DFT results

Calculations on Ag3PtF7 [Cm] with DFT-r2SCAN yield a B/G ratio of 4.76, a vl of 3.00 km s⁻¹, a shear-wave speed cs of 1.22 km s⁻¹, a vm of 1.38 km s⁻¹, a Debye temperature (ΘD) of 168 K and a glass limit of κ_lat of 0.51 W m-1 K-1. Calculations on alpha-CoV2O6 [C2/m] with r²SCAN+U yield a normalized volume derivative of the magnetic moment, (V/M)(dM/dV) of 0.02 and a bulk modulus of 31.8 GPa. Calculations on Rb2CdH4 (rubidium cadmium hydride) [#62] with DFT-HSE06 yield a computed Eg^dir of 4.91 eV and a computed E_gap with SO coupling of 4.87 eV. Calculations on the Ca-Pt-In compound Ca2Pt2In [#15] with DFT-r2SCAN yield a DOS at EF with SOC of 0.34 per eV per atom. With DFT-PBEsol, we obtain for Al5P3Se3 [#25] (remark: doubtful) a low-frequency dielectric constant of 10.0. With r²SCAN+rVV10, we obtain for cubic YZn (100) on cubic LiH (100) a d_min (film–substrate) of 1.81 Å and an interfacial dipole of 1.53 eV. Calculations on interstitial H in Cu2ZnSnSe2S2 [Fmm2] with r²SCAN, against HSE06's band edges yield a position of the defect's donor level below E_CBM of 0.02 eV, a deepest defect transition level, from the nearer of the VBM and CBM of 0.02 eV, a defect acceptor level above the valence band edge of 0.81 eV and a H⁺ interstitial formation energy at the valence band edge of 1.04 eV. Calculations on Rb3K2TlF6 (rubidium potassium thallium fluoride) [#12] with DFT-r2SCAN yield an E_form of -2.71 eV atom⁻¹. With r²SCAN+rVV10, we obtain for amorphous Al36Ge30Zr19La15 oxide (remark: a learned potential made the glass) a mean Born effective charge of aluminum of 2.87 e, a mean Born effective charge of germanium of 3.48 e, a mean Born effective charge of lanthanum of 4.08 e, a mean Born effective charge of oxygen of -2.07 e and a mean Born effective charge of zirconium of 4.73 e. Calculations on NbP2Se6 [#1] with r²SCAN+rVV10 and HSE06 (remark: signs depend on the cell's orientation) yield a piezoelectric coefficient d31 of 0.3 pC/N, a piezoelectric coefficient d32 of 0.1 pC/N, a piezoelectric coefficient d33 of -0.2 pC/N, a piezoelectric coefficient d34 of 1.1 pC/N, a piezoelectric coefficient d35 of -0.5 pC/N and a piezoelectric coefficient d36 of -2.7 pC/N. Calculations on defect chalcopyrite CdGa2Se4 with r²SCAN and r²SCAN+rVV10 yield a maximum polar-mode LO frequency ωLO of 274 1/cm. With DFT-r2SCAN, we obtain for BaGaSnH (barium gallium tin hydride) [#156] a Ga quadrupolar coupling constant CQ (absolute value) of 10.4 MHz, a highest Ga NQR frequency of 5.18 MHz, a Vzz at the Sn nucleus of -15.7 ×10²¹ V/m², an EFG asymmetry parameter η at the Sn site of 0.00, a Vzz at the H nucleus of 0.45 ×10²¹ V/m² and an EFG asymmetry parameter η at the H site of 0.00. Calculations on the (100) surface of SrGa2O4 (strontium gallium oxide) [#14] (terminated by O over O and Ga) with DFT-r2SCAN yield a height of occupied surface states above the valence-band maximum (VBM) of 1.19 eV and an isotropic part of the surface stress tensor (positive for tension) of 0.8 N/m. Calculations on C13H17NO3 [#9] with r²SCAN+rVV10 yield an effective mass of holes at 10° to the a-axis of 29 mₑ. Calculations on Mo3WN2 [Pmm2] (-1% uniaxial strain along [001]) with PET-OMat-S (machine-learned potential) (remark: without LO-TO splitting) yield a highest optical phonon frequency at Γ of 569 1/cm. Calculations on NpSn2F8 (neptunium tin fluoride) [#12] with r²SCAN+rVV10 yield a magnetic moment at the Np site of 2.57 μ_B. With LAK, we obtain for α-Zr a mean atomic volume of 24.9 Å3/atom. Experimentally, Zr (P63/mmc) has a volume of 23.28 Å³/atom (diffraction). Calculations on the Ba2InO3Cl (100) surface [#129] (10.5 Å film) with DFT-r2SCAN yield a surface IP of 4.65 eV. With DFT-r2SCAN, we obtain for neutral antisite niobium on the palladium sublattice (Nb_Pd) (site 3 of 4) in Y-Nb-Pd compound YNb2Pd9 [#123] (24-atom cell) an average nearest-neighbor outward relaxation at the defect site of 0.029 Å and a largest atomic shift in the host crystal of 0.065 Å. With DFT-r2SCAN, we obtain for Y2MnCoSi2 (yttrium manganese cobalt silicide) [#115] a magnetic ordering (Curie) temperature of 488 K, a mean-field critical temperature of 758 K, a θCW of 97 K and an energy span of the magnon dispersion of 499 meV. With DFT-r2SCAN, we obtain for Ag2AlF5 [Immm] (at 300 K) an a-axis lattice thermal conductivity of 3.6 W m-1 K-1, a κL,b of 2.0 W m-1 K-1 and a phonon thermal conductivity parallel to c of 1.3 W m-1 K-1. Calculations on the Zr-Co-Cu compound Zr2CoCu [#11] with DFT-r2SCAN yield a Vzz at the Co nucleus of 5.55 ×10²¹ V/m², an EFG asymmetry parameter η at the Co site of 0.48, a Co quadrupolar coupling constant CQ (absolute value) of 56.4 MHz, a highest Co NQR frequency of 11.8 MHz, a Vzz at the Cu nucleus of 3.66 ×10²¹ V/m² and an EFG asymmetry parameter η at the Cu site of 0.27. With DFT-HSE06, we obtain for LiTlCe2S4 (lithium thallium cerium sulfide) [#63] a computed electronic band gap of 2.43 eV. Calculations on MgHg2CdSe4 (magnesium mercury cadmium selenide) [#121] with r²SCAN+SOC (remark: The undoped crystal's own electrons and holes change the coefficient by 10 μV/K or more up to 10¹⁸ per cm³ at 600 K and up to 10¹⁹ at 900 K, and the second set's often at heavier doping and lower temperature too. Those values, of which some even have their sign reversed, hang on the gap, and on giving electrons and holes the same relaxation time. r2SCAN usually makes a gap too narrow. HSE06 gives these bands a gap of 1.03 eV) yield a thermoelectric power of the undoped crystal at 600 K of -396 μV/K and a thermoelectric power of the undoped crystal at 900 K of -257 μV/K. With DFT-r2SCAN, we obtain for ScGeNbO6 [#102] (remark: signs depend on the cell's orientation) a r33 (ionic) of 5.13 pm/V, a r13 (ionic) of 0.98 pm/V and a r51 (ionic) of 0.64 pm/V. With r²SCAN+U, we obtain for MnSO4 [F-43m] a Vzz at the Mn nucleus of 0.00 ×10²¹ V/m², a Vzz at the S nucleus of 0.016 ×10²¹ V/m², an EFG asymmetry parameter η at the S site of 0.00, a S quadrupolar coupling constant CQ (absolute value) of 0.027 MHz, a highest S NQR frequency of 0.014 MHz and a Vzz at the O nucleus of 15.1 ×10²¹ V/m². Calculations on Hf6InGaN (hafnium indium gallium nitride) [#156] with DFT-r2SCAN yield an E_form of -0.61 eV atom⁻¹. With PET-OMAD-S (machine-learned potential), we obtain for AgIn4 [I4/m] (remark: without LO-TO splitting) a highest optical phonon frequency at Γ of 120 1/cm. Calculations on the Sc-Cd-Sn compound ScCdSn [#65] with DFT-r2SCAN yield an unscreened Drude plasma energy of 4.15 eV, a lowest of the three principal unscreened plasma energies of 3.81 eV, a lowest plasmon energy of 12.87 eV, a −ε1/ε2 at 633 nm of 0.18, a solar absorptivity of the opaque material of 40 % and a luminous transmittance T_lum for a 10 nm thin film of 19 %. With DFT-r2SCAN, we obtain for the Sc-Fe-In compound Sc2Fe2In [#12] a net magnetic moment μ of 0.00 Bohr magnetons per atom. Calculations on the Ag-Zn-Al compound Ag2Zn8Al3 [#10] with DFT-r2SCAN yield a Vzz at the Ag nucleus of -1.73 ×10²¹ V/m² and an EFG asymmetry parameter η at the Ag site of 0.73. With DFT-HSE06, we obtain for Rb2AgRhCl6 (rubidium silver rhodium chloride) [#225] a computed Eg^dir of 2.30 eV and a computed E_gap with SO coupling of 2.21 eV.